{"formula": "rock-salt KBr", "sg": "Fm-3m", "case": "at 3 GPa", "xc": "PET-OMAD-S (machine-learned potential)", "remark": "without LO-TO splitting", "highest optical phonon frequency at Γ [cm^-1]": 150, "measured": "KBr (Fm-3m): highest zone-centre phonon = 115 cm⁻¹ (film, far-infrared transmission)"}
{"formula": "Ca2PdTiO6", "sg": "R3, No. 146", "xc": "r2SCAN", "remark": "without LO-TO splitting", "highest optical phonon frequency at Γ [cm^-1]": 645}
{"formula": "La3Cu3P4", "sg": "I-43d, No. 220", "xc": "r2SCAN", "remark": "without LO-TO splitting", "highest optical phonon frequency at Γ [cm^-1]": 266}
{"formula": "K2MoO2S2", "sg": "C2/c, No. 15", "xc": "r2SCAN+rVV10", "remark": "without LO-TO splitting", "highest optical phonon frequency at Γ [cm^-1]": 882}
{"formula": "rock-salt KI", "xc": "PBE", "remark": "without LO-TO splitting", "highest optical phonon frequency at Γ [cm^-1]": 88, "measured": "KI (Fm-3m): highest zone-centre phonon = 101 cm⁻¹ (film, far-infrared transmission)"}
{"formula": "Ta2NbC3", "sg": "I4/mmm, No. 139", "xc": "PBEsol", "remark": "without LO-TO splitting", "highest optical phonon frequency at Γ [cm^-1]": 644}
{"formula": "zinc-blende InP", "sg": "F-43m", "case": "+0.75% biaxial strain in the (001) plane", "xc": "PBEsol", "remark": "without LO-TO splitting", "highest optical phonon frequency at Γ [cm^-1]": 293, "measured": "unstrained InP (zincblende, F-43m): highest zone-centre phonon = 308.2 cm⁻¹ (4.2 K, quoted from earlier work)"}
{"formula": "rutile GeO2", "xc": "PET-OMAD-S (machine-learned potential)", "remark": "without LO-TO splitting", "highest optical phonon frequency at Γ [cm^-1]": 810, "measured": "highest zone-centre phonon = 873 cm⁻¹ (rutile-type, 300 K, micro-Raman spectroscopy)"}
{"formula": "TiZr2NbN4", "sg": "P-6m2, No. 187", "xc": "PBEsol", "remark": "without LO-TO splitting", "highest optical phonon frequency at Γ [cm^-1]": 668}
{"formula": "cotunnite-type PbBr2", "xc": "r2SCAN+rVV10", "remark": "without LO-TO splitting", "highest optical phonon frequency at Γ [cm^-1]": 150}
{"formula": "ordered Sn0.25Si0.75O2", "sg": "C2, No. 5", "xc": "rigid-ion Morse (force field)", "remark": "without LO-TO splitting", "highest optical phonon frequency at Γ [cm^-1]": 1057}
{"formula": "CsBi3O5", "sg": "R3m, No. 160", "xc": "r2SCAN", "remark": "without LO-TO splitting", "highest optical phonon frequency at Γ [cm^-1]": 530}
{"formula": "Ba2Bi2O2S3", "sg": "C2/m, No. 12", "xc": "r2SCAN", "remark": "without LO-TO splitting", "highest optical phonon frequency at Γ [cm^-1]": 568}
{"formula": "CoMnCTe", "sg": "Pmn21, No. 31", "xc": "SevenNet-l3i5 (machine-learned potential)", "remark": "without LO-TO splitting", "highest optical phonon frequency at Γ [cm^-1]": 613}
{"formula": "B2NP", "sg": "P3m1, No. 156", "case": "biaxially strained by +0.75% in the (0001) plane", "xc": "PBEsol", "remark": "without LO-TO splitting", "highest optical phonon frequency at Γ [cm^-1]": 970}
{"formula": "KAlBr4", "sg": "I41/a, No. 88", "xc": "r2SCAN+rVV10", "remark": "without LO-TO splitting", "highest optical phonon frequency at Γ [cm^-1]": 398}
{"formula": "ordered Sc0.5In0.5N", "sg": "P3m1, No. 156", "xc": "PET-OMat-S (machine-learned potential)", "remark": "without LO-TO splitting", "highest optical phonon frequency at Γ [cm^-1]": 614}
{"formula": "Ca3Bi2", "sg": "P-3m1", "xc": "PBEsol", "remark": "without LO-TO splitting", "highest optical phonon frequency at Γ [cm^-1]": 173}
{"formula": "diamond cubic Si", "sg": "Fd-3m", "xc": "PBE", "remark": "without LO-TO splitting", "highest optical phonon frequency at Γ [cm^-1]": 503, "measured": "highest zone-centre phonon = 519.5 cm⁻¹ (diamond, Raman)"}
{"formula": "sinoite (Si2N2O)", "case": "at 4 GPa", "xc": "PBEsol", "remark": "without LO-TO splitting", "highest optical phonon frequency at Γ [cm^-1]": 1069}
{"formula": "VZr2CN2", "sg": "I4mm, No. 107", "xc": "MACE-MPA-0 (machine-learned potential)", "remark": "without LO-TO splitting", "highest optical phonon frequency at Γ [cm^-1]": 616}
{"formula": "fluorite-type LaH2", "sg": "Fm-3m", "case": "+1% biaxial strain in the (001) plane", "xc": "SevenNet-0 (machine-learned potential)", "remark": "without LO-TO splitting", "highest optical phonon frequency at Γ [cm^-1]": 668}
{"formula": "Na2Al2SeS3", "sg": "Fmm2, No. 42", "xc": "r2SCAN", "remark": "without LO-TO splitting", "highest optical phonon frequency at Γ [cm^-1]": 486}
{"formula": "LaCu2", "sg": "P6/mmm, No. 191", "case": "at 7.5 GPa", "xc": "optB88-vdW", "remark": "without LO-TO splitting", "highest optical phonon frequency at Γ [cm^-1]": 213}
{"formula": "rock-salt ZnO", "sg": "Fm-3m, No. 225", "case": "at 6 GPa", "xc": "PET-OMAD-S (machine-learned potential)", "remark": "without LO-TO splitting", "highest optical phonon frequency at Γ [cm^-1]": 278, "measured": "ZnO (P63mc) at ambient pressure: highest zone-centre phonon = 551.7 cm⁻¹ (single crystal, 10 K, inelastic neutron scattering)"}
{"formula": "TiTaWAl5", "sg": "P4/mmm, No. 123", "xc": "PET-OMAD-S (machine-learned potential)", "remark": "without LO-TO splitting", "highest optical phonon frequency at Γ [cm^-1]": 333}
{"formula": "AgAlI4", "sg": "I-4, No. 82", "xc": "r2SCAN+rVV10", "remark": "without LO-TO splitting", "highest optical phonon frequency at Γ [cm^-1]": 330}
{"formula": "TiTaAl2", "sg": "I4/mmm, No. 139", "xc": "PBEsol", "remark": "without LO-TO splitting", "highest optical phonon frequency at Γ [cm^-1]": 321}
{"formula": "CsKTa2S6", "sg": "P1, No. 1", "xc": "r2SCAN", "remark": "without LO-TO splitting", "highest optical phonon frequency at Γ [cm^-1]": 474}
{"formula": "galenobismutite (PbBi2S4)", "xc": "r2SCAN", "remark": "without LO-TO splitting", "highest optical phonon frequency at Γ [cm^-1]": 296}
{"formula": "chalcopyrite-type ZnSnSb2", "xc": "r2SCAN", "remark": "without LO-TO splitting", "highest optical phonon frequency at Γ [cm^-1]": 200}
{"formula": "rock-salt RbBr", "sg": "Fm-3m, No. 225", "xc": "PBEsol", "remark": "without LO-TO splitting", "highest optical phonon frequency at Γ [cm^-1]": 86, "measured": "RbBr (Fm-3m): highest zone-centre phonon = 88 cm⁻¹ (film, far-infrared transmission)"}